{"formula": "NbTaP2", "sg": "Imm2", "case": "(100) facet, d_slab = 6.6 Å", "xc": "DFT (PBEsol)", "mean distance to the nearest neighbour [Å]": 2.448, "distance between the film's outermost nuclei [Å]": 5.260, "shortest distance between two atoms [Å]": 2.387}
{"formula": "Ti2HfC3", "sg": "I4/mmm", "xc": "SevenNet-l3i5 (machine-learned potential)", "remark": "without LO-TO splitting", "highest zone-center phonon [cm-1]": 716}
{"formula": "Al2InPAs2", "sg": "I-4m2", "case": "under 0.5 GPa pressure", "xc": "HSE06@PBE", "calculated smallest direct gap [eV]": 2.021}
{"formula": "Hf4NS", "sg": "P6_3/mmc", "xc": "DFT (r2SCAN)", "formation energy [eV/atom]": -1.24}
{"formula": "BSb", "sg": "F-43m", "xc": "DFT (r2SCAN)", "calculated band gap [eV]": 0.86}
{"formula": "Pd3ScLu2As3", "sg": "Amm2", "xc": "a learned potential, quasi-harmonic to first order, on a structure that the potential relaxed and DFT didn't", "thermal expansion along c at 300 K by a learned potential [10⁻⁶/K]": 16.1}
{"formula": "Al2PdTc", "sg": "Fm-3m", "xc": "DFT (PBE)", "density [g/cm³]": 7.61, "energy above competing phases [meV/atom]": 42, "cohesive energy [eV/atom]": 4.99, "states at Fermi level [per eV per atom]": 0.35}
{"formula": "orthorhombic SiP2", "sg": "Pnma", "xc": "r²SCAN+rVV10", "lowest optical vibration at Γ [cm⁻¹]": 33, "highest vibration at Γ, with the longitudinal shift [cm⁻¹]": 544}
{"formula": "UO2Br2", "sg": "Pnma", "xc": "hybrid DFT (HSE06)", "calculated least direct gap [eV]": 2.65}
{"formula": "Co2P", "sg": "Pnma", "xc": "r²SCAN+rVV10", "volume [Å³/atom]": 10.5, "lab value": "volume 10.92 Å³/atom (diffraction)"}
{"formula": "Rb3Nb3O6(BO3)2", "sg": "P31m", "xc": "DFT (PBEsol)", "density [g/cm³]": 4.61}
{"formula": "PbF4", "sg": "R3m", "xc": "DFT (r2SCAN)", "magnetic moment [μB/atom]": 0.00}
{"formula": "LiGe", "sg": "I4_1/amd", "xc": "DFT (r2SCAN)", "volume [Å³/atom]": 15.7, "lab value": "LiGe (I41/a): volume 17.23 Å³/atom (293 K, diffraction)"}
{"formula": "TiNaSe2", "sg": "R-3m", "case": "double counting: fixed, kelvin: 600", "xc": "PBEsol+DMFT at 600 K with a fixed double counting, paramagnetic", "paramagnet's gap by DMFT [eV]": 0.0, "mass enhancement by DMFT": 1.7, "electronic heat capacity coefficient γ by DMFT, per formula unit [mJ/(mol K²)]": 18.8, "paramagnet's largest lasting local moment along one axis by DMFT [μB]": 0.6, "largest instantaneous local moment along one axis by DMFT [μB]": 1.58}
{"formula": "VSSe", "sg": "P3m1", "case": "free-standing 2D crystal, 1 layer thick", "xc": "PBE+D3(BJ)", "remark": "doubtful", "cleavage energy [J/m2]": 0.65}
{"formula": "PtTaSe4", "sg": "P2/m", "case": "constrained to the TiPtSe4 lattice", "xc": "rVV10", "mean distance to the nearest neighbour [Å]": 2.589, "mean distance from the Ta site to its 6 nearest neighbours [Å]": 2.621}
{"formula": "AcSnN", "sg": "C2/m", "xc": "r²SCAN+rVV10", "volume [Å³/atom]": 24.4}
{"formula": "TaLaTeO6", "sg": "P321", "xc": "DFT (r2SCAN)", "volume [Å³/atom]": 14.2}
{"formula": "AuRh2Sc3", "sg": "P-3m1", "xc": "BLYP", "remark": "doubtful: it includes the strain energy of another functional's geometry", "formation energy [eV/atom]": -0.97}
{"formula": "rorisite (CaFCl)", "sg": "P4/nmm", "case": "+1.5% biaxial strain in the (001) plane", "xc": "optB88-vdW", "energy relative to the unstrained cell [meV/atom]": 2.231, "mean in-plane stress, positive in tension [GPa]": 1.344}
{"formula": "BaSn2As2", "sg": "R-3m", "xc": "rev-vdW-DF2", "density [g/cm³]": 5.85, "states at Fermi level [per eV per atom]": 0.017}
{"formula": "Cs2NaYCl6", "sg": "Fm-3m", "xc": "r²SCAN+rVV10", "formation energy [eV/atom]": -2.54, "lab value": "formation enthalpy -2400 kJ/mol (ideal cryolite (elpasolite), cubic, single crystal, 298 K, solution calorimetry with thermochemical cycle)"}
{"formula": "wulfenite (PbMoO4)", "sg": "I41/a", "xc": "DFT (PBEsol)", "volume [Å³/atom]": 14.7, "lab value": "volume 14.90 Å³/atom (diffraction)"}
{"formula": "Lu2Ca2S5", "sg": "Amm2", "xc": "hybrid DFT (HSE06)", "calculated band gap [eV]": 1.42}